formula	symmetry	system	theory	volume per atom [A^3/atom]	experimental value
V4Si2N	Pbam	-	r2SCAN	12	-
ordered GaP$_{0.2}$As$_{0.8}$	I$\bar{4}$, no. 82	-	r2SCAN	22	-
F2 O3 Te2	P$\bar{1}$, no. 2	-1% biaxial strain in the (001) plane	r²SCAN+D3(BJ)	14	-
CaN$_2$ (calcium diazenide)	I4/mmm, no. 139	-	r2SCAN	13	-
Br12 S2 Zr1	R$\bar{3}$m, no. 166	-	r²SCAN+rVV10	37	-
As1 Au1 Sb1	P2$_1$3, no. 198	at 1 GPa	PET-OMat-S (machine-learned potential)	23	-
Au1 Ni3 Sn2	P6/mmm, no. 191	P6/mmm order with 67% unlike pairs	PBEsol	16	-
C$_{11}$H$_{18}$Cl$_2$N$_4$OPdS	P$\bar{1}$, no. 2	-	r²SCAN+rVV10	11	-
Au1 Hg2 Sn1	Cmce, no. 64	-	r²SCAN+rVV10	24	-
ordered In$_{0.75}$Al$_{0.25}$As$_{0.5}$P$_{0.5}$	P3m1, no. 156	-	PBEsol	25	-
ordered AlGe$_{0.5}$Si$_{0.5}$Te$_3$	P31m, no. 157	-	r²SCAN+rVV10	30	-
GaPO4	Cc	-	r2SCAN	13	GaPO4 (P3121): volume 12.74 Å³/atom (293 K, diffraction)
C$_{10}$H$_{14}$B$_2$Cl$_4$N$_2$O$_4$Pt	P$\bar{1}$, no. 2	-	r²SCAN+rVV10	11	volume 11.71 Å³/atom (293 K, diffraction)
ordered Mo$_{0.75}$W$_{0.25}$N	P$\bar{6}$m2, no. 187	-0.8% uniaxial strain along [11-20]	r2SCAN	10	-
C23H11F5O2S2	P-1	at 1 GPa	PET-OMat-S+D3(BJ) (machine-learned potential)	10	C23H11F5O2S2 (P-1) at ambient pressure: volume 11.21 Å³/atom (293 K, diffraction)
Si1 Ta8	I4/mmm, no. 139	-	MS-B86bl	17	-
C4N6	Cmce	-	r2SCAN	15	volume 14.21 Å³/atom (150 K, diffraction)
Cu3Si	Pmmn	-	r2SCAN	12	-
BaRh2Bi2	P21/m	-	r²SCAN+rVV10	25	-
Cl3 Rb1 Sr1	P4/mbm, no. 127	-	PET-OMAD-S (machine-learned potential)	33	-
C$_7$H$_8$O	P2$_1$, no. 4	-	r²SCAN+rVV10	9	volume 9.56 Å³/atom (210 K, diffraction)
chalcopyrite GaAs$_{0.5}$P$_{0.5}$	-	-	LDA	21	-
RuRh4Pt5	P4/mmm	-	r2SCAN	14	-
ordered Ba$_2$Zn$_{0.5}$Cd$_{0.5}$AsSb	Cm, no. 8	-	PBEsol+D3(BJ)	32	-